Calculated properties

At the r2SCAN level, Zr$_{4}$PdAu (#123) shows a mean atomic volume of 20.6 Å³ per atom.
According to r2SCAN, Mg$_{4}$Ta$_{2}$Pd$_{3}$Ir$_{3}$ (#123) has a mean atomic volume of 15.5 Å³ per atom.
According to PET-OMat-S (machine-learned potential), NaAgLiSb (#186) (biaxially strained by -0.5% in the (0001) plane) has a mean atomic volume of 22.3 Å³ per atom.
At the PET-OMat-S (machine-learned potential) level, Rh$_{3}$PtAl$_{4}$ (#47) shows a mean atomic volume of 13.8 Å³ per atom.
At the PBEsol level, NiAu (#221) shows a mean atomic volume of 13.6 Å³ per atom.
According to r2SCAN+D3(BJ), AuGaSe$_{2}$ (#72) has a mean atomic volume of 22.9 Å³ per atom.
At the r2SCAN+rVV10 level, RbLiUSe3 (P21/m) shows a mean atomic volume of 29.6 Å³ per atom.
According to HSE06, ordered Ga$_{2}$Te$_{1.5}$Se$_{1.5}$ (#1) has a mean atomic volume of 29.1 Å³ per atom.
According to r2SCAN, Ba$_{2}$YBiO$_{6}$ (#148) has a mean atomic volume of 15.9 Å³ per atom. In the lab, Ba2YBiO6 (Fm-3m) shows a volume of 15.73 Å³/atom (diffraction).
According to r2SCAN, SrLa$_{3}$SbSe$_{4}$ (#62) has a mean atomic volume of 31.2 Å³ per atom.
According to r2SCAN+rVV10, Mg$_{2}$Cd$_{2}$Te$_{3}$Se (#5) has a mean atomic volume of 32.1 Å³ per atom.
At the r2SCAN level, Hf$_{4}$Mn$_{3}$Cu (#47) shows a mean atomic volume of 17.3 Å³ per atom.
At the PBEsol level, layered antiperovskite Na$_{4}$OI$_{2}$ shows a mean atomic volume of 24.3 Å³ per atom. Measurements on Na4OI2 (I4/mmm) find a volume of 24.67 Å³/atom (diffraction).
At the sX-LDA level, Be3Hg2ZnS6 (P3m1) (-2.4% biaxial strain in the (0001) plane) shows a mean atomic volume of 17.7 Å³ per atom.
According to r2SCAN, TiPdAuIn (#216) has a mean atomic volume of 17.2 Å³ per atom.
According to r2SCAN, Li$_{2}$PaCoH$_{8}$ (#10) has a mean atomic volume of 8.0 Å³ per atom.
At the r2SCAN level, ZnBe3Te4 (I-42m) shows a mean atomic volume of 24.0 Å³ per atom.
At the PBEsol level, ordered Ga$_{0.625}$Al$_{0.375}$Bi (#38) shows a mean atomic volume of 31.8 Å³ per atom.
At the HSE06 level, Sr$_{3}$VPO$_{8}$ (#160) (5 GPa) shows a mean atomic volume of 12.8 Å³ per atom.
At the r2SCAN level, Co$_{2}$PrB$_{2}$C (No. 139) shows a mean atomic volume of 11.5 Å³ per atom.
At the r2SCAN+U level, Na$_{2}$Li$_{2}$CoTeO$_{6}$ (#5) shows a mean atomic volume of 10.5 Å³ per atom.
According to PBEsol, Sc$_{4}$TeS$_{2}$ (#63) has a mean atomic volume of 19.7 Å³ per atom.
At the LDA level, tolbachite (cupric chloride) shows a mean atomic volume of 19.2 Å³ per atom. In the lab, it shows a volume of 21.92 Å³/atom (diffraction).
At the SG4 level, Al$_{5}$GaPBi$_{2}$Sb$_{3}$ (#8) shows a mean atomic volume of 28.1 Å³ per atom.
At the HSE06 level, SrCuGa (#194) shows a mean atomic volume of 24.7 Å³ per atom.
According to PBEsol, antiperovskite La$_{3}$AlC has a mean atomic volume of 27.0 Å³ per atom.
According to r2SCAN, Ir$_{5}$ZnAl$_{4}$ (#123) has a mean atomic volume of 13.4 Å³ per atom.
At the r2SCAN+rVV10 level, Rb$_{2}$CdPH (#11) shows a mean atomic volume of 28.6 Å³ per atom.
At the r2SCAN+rVV10 level, Ga2TeSeS (Cc) shows a mean atomic volume of 26.1 Å³ per atom.
At the BEEF-vdW level, CaZnGa$_{3}$ (#119) shows a mean atomic volume of 20.3 Å³ per atom.
At the r2SCAN level, PdSi$_{3}$P$_{4}$ (#121) shows a mean atomic volume of 18.3 Å³ per atom.
At the r2SCAN level, Sr$_{3}$Pd$_{3}$Ga$_{8}$ (#71) shows a mean atomic volume of 20.2 Å³ per atom.